Task: estimate the r²SCAN+U result for the (1 1 0) orthorhombic PdNiBaO4 surface [No. 74] (top layer a half-occupied layer of Ba, then 2 O).
Answer: depth of empty surface states below the conduction band minimum 0.76 eV and mean of the two principal surface stresses (tension positive) 1.6 N/m

Task: estimate the r2SCAN result for the (11-20) hexagonal Au2Nb surface [No. 191] (slab thickness = 6.9 Å).
Answer: DOS near EF (about ±0.2 eV) 0.907 states/eV per atom

Task: estimate the EV93 result for the (11-20) trigonal Cu2Pt surface [No. 164] (slab thickness = 4.0 Å).
Answer: WF 4.22 eV

Task: estimate the r²SCAN+U result for Ca2LaTi2O7 [I4/mmm].
Answer: largest local spin moment inside an integration sphere 0.28 μ_B

Task: estimate the r²SCAN+rVV10 result for monoclinic Nb2RbPSe10 [No. 7].
Answer: atomic volume 26.8 Å^3/atom
In the lab, Nb2RbPSe10 (Pc) shows a volume of 26.83 Å³/atom (293 K, diffraction).

Task: estimate the r2SCAN result for cubic AgPd4Y [No. 216].
Answer: C_abs/V of a small sphere in water (400–700 nm) 18 μm²/μm³ and C_abs/V of a small sphere in water (700–1350 nm) 5.0 μm²/μm³

Q: What does r²SCAN+rVV10 and r²SCAN give for orthorhombic Sr(OH)2·H2O [No. 26]?
A: The 44 component of the elastic stiffness tensor in Voigt notation is 15.4 GPa, the 55 component of the elastic stiffness tensor in Voigt notation is 27.1 GPa and the 66 component of the elastic stiffness tensor in Voigt notation is 30.0 GPa.

Q: What does HSE06 give for monoclinic Ni2Li4OF7 [No. 8]?
A: The calculated band gap Eg is 2.97 eV.

Task: estimate the r2SCAN result for monoclinic Os3PaRb2O12 [No. 5].
Answer: rubidium electric field gradient (Vzz) -1.10 ×10²¹ V/m², asymmetry parameter of the electric field gradient at Rb 0.31, modulus of the rubidium nuclear quadrupole coupling e²Qq/h 3.54 MHz and highest Rb NQR frequency 1.80 MHz

Task: estimate the r2SCAN result for hexagonal V3CrN4 [No. 187].
Answer: magnetization M 0.00 μB/atom

Q: What does SevenNet-0 (machine-learned potential) give for cubic Cu4RuNb [No. 216]?
A: The GH is 26.34 GPa, the VRH Young's modulus is 74.94 GPa, the elastic tensor component C11 is 210.2 GPa, the elastic tensor component C12 is 137.1 GPa, the elastic tensor component C44 is 21.10 GPa and the Poisson's ratio (Voigt–Reuss–Hill average) is 0.423.

Q: What does r²SCAN+rVV10 give for Ibam SiSe2(110) on R-3m AgScO2(11-20)?
A: The work of separation is 0.36 J m-2, the minimum interfacial distance is 2.82 angstrom and the interface dipole Δ is -0.32 eV.

Task: estimate the r2SCAN result for Li2SiF6 [P321].
Answer: largest linear electro-optic coefficient 0.13 pm/V, largest EO figure of merit n³r 0.34 pm/V and maximum n³r/ε with ε along the applied field 0.06 pm/V

Task: estimate the PET-OMAD-S (machine-learned potential) result for HfNb4 [C2/m] (on the lattice of TiNb4).
Answer: GH 23.79 GPa, VRH Young's modulus 67.98 GPa, Poisson's ratio (Voigt–Reuss–Hill average) 0.429, longitudinal sound speed in the polycrystalline material 4.250 km s⁻¹, vt (polycrystal) 1.500 km s⁻¹ and Debye characteristic temperature from elastic data 196.3 K

Task: estimate the SCAN+rVV10 result for Zr replacing Al (Zr_Al) (site 2 of 2) in D022 Al3V [No. 139] (16.7% Zr doping).
Answer: DOS near EF (about ±0.4 eV) 0.527 states/eV per atom

Task: estimate the r2SCAN result for rhombohedral Pd6LaCa8 [No. 148].
Answer: atomic volume 26.4 Å^3/atom

Task: estimate the r2SCAN result for the Si–Si complex (Si_Ga–Si_Ga) in CuAu-type In0.5Ga0.5As (ordered alloy phase) (remark: Si_Ga–Si_Ga(+2) can rearrange into a lower defect).
Answer: binding energy of the complex for Si_Ga^{+} + Si_Ga^{+} ⇌ (Si_Ga–Si_Ga)^{2+} (energy released on pairing) -0.29 eV

Q: What does PBEsol give for trigonal Mn2LaO6 [No. 162]?
A: The magnetization M is 0.56 μB/atom.

Q: What does r2SCAN give for orthorhombic AuNi2Ca2 [No. 71]?
A: The formation energy from the elements is -0.34 eV atom⁻¹.

Task: estimate the r²SCAN+U shifted to the HSE06 gap result for orthorhombic CrZnFrF6 [No. 74].
Answer: long-wavelength refractive index 1.54, electronic dielectric constant 2.38, refractive index at 589 nm 1.55, birefringence Δn at long wavelengths 0.018, optical anisotropy Δn (589 nm) 0.019 and reciprocal dispersive power 72

Task: estimate the r2SCAN result for cubic ZnIrCoTa [No. 216].
Answer: AFM ordering temperature (TN) 484 K, mean-field transition temperature TMF 639 K, bandwidth of the spin-wave dispersion 493 meV and maximum magnon propagation speed 86 km s⁻¹

Q: What does r2SCAN give for orthorhombic Ti2Zn3O7 [No. 36]?
A: The average on-site IFC (Zn) is 141 N/m, the average on-site IFC (Ti) is 299 N/m and the average on-site IFC (O) is 196 N/m.

Q: What does r²SCAN+rVV10 give for PbTe (100) grown on InGaSb2 (100) [zincblende (110)]?
A: The work of separation is 0.369 J m-2, the minimum interfacial distance is 2.84 angstrom and the interface dipole Δ is -0.485 eV.

Task: estimate the r2SCAN result for hexagonal KSrBe2B2O6F [No. 176].
Answer: atomic volume 11.4 Å^3/atom
In experiments on it, the volume is 11.38 Å³/atom (293 K, diffraction).